{"formula": "Cs5P5Se12 (P-4, 44 atoms per cell, 292 K, diffraction)", "source": "lab-measured", "cell volume [Å³]": 1472}
{"formula": "LiGa (NaTl type, Fd-3m, Z = 8, 300 K)", "source": "lab-measured", "cell volume [Å³]": 237.8}